1. monoclinic Ca2Os2Ge2C (C2/m): r2SCAN meta-GGA lowest optical phonon at the zone centre (negative if imaginary) 105.0 cm⁻¹
2. monoclinic ZnMo2O7 (P2_1): r2SCAN meta-GGA (remark: without LO-TO splitting) highest zone-center phonon 1003 cm-1
3. tetragonal Cr3Mn (P4/mmm): r2SCAN meta-GGA unscreened plasma energy of free electrons 3.63 eV, least unscreened plasma energy over polarisations 3.23 eV, lowest plasmon 15.58 eV, sunlight absorbed by an opaque piece 51 %, daylight through a 10 nm film 30 %, width of hyperbolic range 0.00 eV
4. monoclinic AlInBi4Se8 (P2/m), +1% uniaxial strain along [100]: PBEsol+D3(BJ) density of states within about 0.4 eV of the Fermi level 0.377 states/eV per atom
5. monoclinic Ti2VTe4 (Cm): r2SCAN meta-GGA magnetic moment 0.00 μB/atom
6. tetragonal Ba2Ag3ZnGa4 (P-4m2): r2SCAN meta-GGA quadrupole coupling size (Zn) 0.593 MHz, highest NQR line (Zn) 0.178 MHz
7. orthorhombic Ti2Co2Ni (Cmcm): r2SCAN meta-GGA calculated band gap 0.00 eV
8. orthorhombic In3AsSe2S (Pmn2_1): r²SCAN+rVV10 elastic constant (C11) 76.0 GPa, elastic constant (C12) 8.7 GPa, elastic constant (C13) 21.9 GPa, elastic constant (C22) 58.3 GPa, elastic constant (C23) 22.7 GPa, elastic constant (C33) 40.0 GPa
9. tetragonal Y2SbTe (P4/mmm): DFT (PBEsol) formation energy -1.34 eV/atom
10. monoclinic CuBi2F8 (C2/m): r²SCAN+rVV10 largest spin moment on one atom 0.793 μB
11. orthorhombic Zr6NbAu5 (Cmmm): r2SCAN meta-GGA unscreened plasma energy of free electrons 3.60 eV, least unscreened plasma energy over polarisations 3.30 eV, lowest plasmon 13.54 eV, plasmonic quality −ε1/ε2 at 633 nm 0.35, sunlight absorbed by an opaque piece 38 %, daylight through a 10 nm film 30 %
12. Mg2ZnSeS2 (Cmc21): HSE06 hybrid DFT calculated least direct gap 3.88 eV, calculated band gap with spin-orbit coupling 3.81 eV
13. rhombohedral NaYIn2Br6 (R3): HSE06 hybrid DFT volume 35.6 Å³/atom
14. MgTe (F-43m), +0.8% biaxial strain in the (001) plane: DSH calculated smallest direct gap 3.677 eV [experimental value: unstrained MgTe (F-43m): band gap = 3.67 eV (2 K)]
15. rhombohedral TiMo4 (R-3m): r2SCAN meta-GGA shear modulus 99.1 GPa, Young's modulus 261 GPa, Poisson ratio 0.32, density 9.19 g/cm³, hydrostatic bulk modulus 238 GPa, universal anisotropy index 0.37
16. orthorhombic NbTa2MoB4 (Amm2): HSE06 hybrid DFT density of states within about 0.2 eV of the Fermi level 0.250 states/eV per atom
17. orthorhombic V12PdPt3 (Pmmm): r2SCAN meta-GGA states at the Fermi level 1.05 per eV per atom
18. tetragonal Rh2PdPt3 (P4/mmm): r2SCAN meta-GGA colour CIELAB (L*) 90, colour CIELAB (a*) 1, colour CIELAB (b*) 2, colour CIELAB (C*) 2
19. V8Pt (I4/mmm): r2SCAN meta-GGA reflectance (450 nm) 54 %, reflectance (550 nm) 55 %, reflectance (633 nm) 61 %, reflectance (650 nm) 62 %
20. YLu2F3Br6 (C2/m): SevenNet-l3i5+D3(BJ) (machine-learned potential) volume 27.4 Å³/atom
21. double perovskite Sr2ScOsO6: r2SCAN meta-GGA elastic constant (C11) 273 GPa, elastic constant (C12) 126 GPa, elastic constant (C13) 118 GPa, elastic constant (C22) 280 GPa, elastic constant (C23) 89.1 GPa, elastic constant (C33) 302 GPa
22. tetragonal Rb2CrH5 (P4/mmm): r2SCAN meta-GGA gap slope with pressure 24.3 meV/GPa, calculated gap slope with log volume -0.49 eV, calculated least direct gap slope with log volume -0.61 eV, log moment slope with log volume 0.09, hydrostatic bulk modulus 20.0 GPa
23. monoclinic LaCe3Y2N6 (C2/m): r2SCAN meta-GGA formation energy -1.74 eV/atom
24. Pr2MgPtO6 (P21/c): r2SCAN meta-GGA field gradient Vzz (Mg) -0.21 ×10²¹ V/m², field gradient's asymmetry (Mg) 0.55, quadrupole coupling size (Mg) 0.987 MHz, highest NQR line (Mg) 0.281 MHz
25. InSiSe3 (C2/m), interstitial H: r²SCAN+rVV10 with HSE06 band edges zero phonon line (electron capture at charge 0) 0.99 eV, relaxation energy (electron capture at charge 0) 0.76 eV
26. La6As2P3Te (C2/m): r²SCAN+rVV10 elastic constant (C11) 164 GPa, elastic constant (C12) 26.9 GPa, elastic constant (C13) 31.0 GPa, elastic constant (C22) 129 GPa, elastic constant (C23) 64.9 GPa, elastic constant (C33) 125 GPa
27. Sc5Ni4In (P4/mmm): r2SCAN meta-GGA states at the Fermi level 0.64 per eV per atom
28. tetragonal BaAg2Bi2 (P4/nmm): r²SCAN+rVV10 field gradient Vzz (Ba) 2.53 ×10²¹ V/m², field gradient's asymmetry (Ba) 0.00, quadrupole coupling size (Ba) 14.4 MHz, highest NQR line (Ba) 7.21 MHz
29. monoclinic Fe5Ni7 (C2/m): r²SCAN + spin-orbit coupling spin magnetisation 1.70 T
30. orthorhombic CuIn (Cmcm): r2SCAN meta-GGA interband ε2 (3 eV) 9.7, interband ε2 (5 eV) 4.1
31. CoPdPt2 (R-3m): r2SCAN meta-GGA resistivity times mean free path along worst axis 18.7 ×10⁻¹⁶ Ω m², spin polarisation of current 5 %
32. trigonal Ca9Bi3N2 (P-3m1): r2SCAN meta-GGA ratio of the second-greatest to the greatest of the three principal plasma energies 1, share of sunlight that a flat surface absorbs 68 %, transmittance of daylight through a film 10 nm thick 70 %, plasmonic quality −ε1/ε2 at 633 nm 0.00, reflectance at 633 nm 21 %, contrast of the reflectance between polarisations at 633 nm 0 points